First-principles data

r2SCAN meta-GGA predicts that tetragonal AuSrO$_{2}$ [P4/mmm] has an entropy at 298.15 K of 128.80 J/(mol K).
PET-OMAD-S (machine-learned potential) predicts that ZrSiC2 [P63mc] has an entropy at 298.15 K of 64.96 J/(mol K).
r2SCAN meta-GGA predicts that rhombohedral CuSiSbS [R3m] has an entropy at 298.15 K of 124.80 J/(mol K).
PET-OMAD-S (machine-learned potential) predicts that MoP [P63/mmc] has an entropy at 298.15 K of 48.04 J/(mol K).
DFT (PBEsol) predicts that hcp Ba [P63/mmc] has an entropy at 298.15 K of 62.44 J/(mol K). Measurements on Ba (Im-3m) find a standard entropy of 62.5 J/(mol K) (298.15 K, evaluated compilation).
PET-OMAD-S (machine-learned potential) predicts that hexagonal AuCaP [P6$_{3}$/mmc] has an entropy at 298.15 K of 110.16 J/(mol K).
r2SCAN meta-GGA predicts that TlInS2 [R3m] has an entropy at 298.15 K of 161.68 J/(mol K).
PET-OMAD-S (machine-learned potential) gives delafossite AlAgO$_{2}$ [R-3m] (6 GPa) an entropy at 298.15 K of 68.84 J/(mol K).